We ran r2SCAN+rVV10 shifted to the HSE06 gap on HfZrSeS5 (space group Pm) and found that its n(589 nm, E ⊥ ab) is 2.80, its refractive index n_b at 589 nm is 3.15 and its index of refraction for a-polarized light (589 nm) is 3.35. We ran r2SCAN+rVV10 on F-43m GaP(110) on Pnnm RuSb2(110), fit 2 and found that its work of separation (WoS) is 0.979 J/m², its closest atomic contact across the interface is 2.54 angstrom and its interface dipole is 0.398 eV. When CsDyZnTe3 (space group Cmcm) is calculated with r2SCAN+rVV10, the ΔE_f is -1.31 eV atom⁻¹. When orthorhombic IrCo3 (space group Imm2) is calculated with DFT (PBEsol), the crystallographic density D_x is 13.38 g/cm^3, the average nearest-neighbor distance is 2.495 angstrom, the a-axis lattice constant is 2.573 angstrom, the unit-cell parameter b is 8.128 angstrom, the lattice constant c is 4.381 angstrom and the avg. NN distance at the Ir site (12 neighbors) is 2.533 angstrom. When monoclinic AgCrTeO6 (space group Cc) is calculated with r2SCAN meta-GGA, the electron effective mass m_n* (density of states) is 3.3 mₑ, the 300 K effective density of conduction-band states N_C is 1.5e+20 cm⁻³, the splitting between the lowest CB and the next like-spin CB is 0.49 eV, the hole effective mass is 7.5 mₑ, the hole density-of-states effective mass is 12 mₑ and the VB effective density of states at room temperature is 9.9e+20 cm⁻³. When triclinic MgZn2Mn3O8 (space group P1) is calculated with r2SCAN+U, the bandgap pressure coefficient α_P is 4.2 meV/GPa, the calculated hydrostatic deformation potential of the gap (dE_g/dlnV) is -0.59 eV, the logarithmic derivative of the magnetic moment with respect to volume is 0.26 and the bulk modulus under hydrostatic loading is 140 GPa. When SrGe6N8 (space group Imm2) is calculated with r2SCAN meta-GGA, the conduction-band effective mass along a is 0.72 mₑ, the electron m* (∥ b) is 0.83 mₑ and the m_e* along c is 2.3 mₑ. When orthorhombic Sr2MgS3 (space group Pnma) is calculated with r2SCAN meta-GGA, the elastic shear modulus is 27.0 GPa, the E-modulus is 68.6 GPa, the Poisson coefficient is 0.27, the crystallographic density D_x is 3.32 g/cm^3, the bulk modulus under hydrostatic loading is 49.5 GPa and the A_U is 0.28. When BaVO2(PO4) (space group P21/c) is calculated with r2SCAN meta-GGA, the ΔE_f is -2.83 eV atom⁻¹. We ran r2SCAN+rVV10 on triclinic C6H8Ag2N4O6S (space group P-1) and found that its mean net atomic charge of Ag from Bader analysis is 0.69 e, its mean net atomic charge of C from Bader analysis is 0.43 e, its mean net atomic charge of O from Bader analysis is -1.36 e, its mean net atomic charge of N from Bader analysis is -0.76 e, its mean net atomic charge of H from Bader analysis is 0.40 e and its mean net atomic charge of S from Bader analysis is 4.03 e. When orthorhombic ScNbSi (space group Pnma) is calculated with r2SCAN meta-GGA, the crystallographic density D_x is 5.01 g/cm^3, the formation energy with respect to competing phases is 56 meV/atom, the cohesive energy is 5.68 eV atom⁻¹ and the density of states at the Fermi energy is 0.72 per eV per atom. When amorphous Hf78Zr22 oxynitride with 22% N is calculated with r2SCAN with HSE06's shift (remark: a learned potential made the glass), the calculated optical band gap (Tauc) is 3.81 eV and the refractive index n at λ = 633 nm is 2.314. We ran HSE06 hybrid DFT on rhombohedral BiCrTe2 (space group R-3m) and found that its calculated VBM–CBM gap is 0.00 eV. When tetragonal NiCu2 (space group I4/mmm) (-0.8% uniaxial strain along [110]) is calculated with HSE06 hybrid DFT, the softest optical mode frequency at q = 0 (negative if unstable) is 146.4 cm⁻¹. We ran r2SCAN+U on the (100) facet of double perovskite Sr2CrTaO6 (terminated by CrTaO4 over Sr2O2, from the bulk band edges) and found that its surface IP is 5.14 eV. We ran optB88-vdW on VIr3 (space group Pm-3m) (-1.5% uniaxial strain along [001]) and found that its V/N is 14.0 A^3/atom. When unstrained VIr3 (Pm-3m) is measured, the volume is 13.85 Å³/atom (diffraction).